Calculations on ordered Cd0.25Hg0.75Te0.5Se0.5 (space group C2) with Stillinger-Weber (force field) yield an incompressibility of 47 GPa.

With r2SCAN, we obtain for nickelphosphide (trinickel phosphide) an incompressibility of 221 GPa. Measurements on it find a bulk modulus of 195 GPa (295 K, synchrotron XRD in a diamond anvil cell with neon).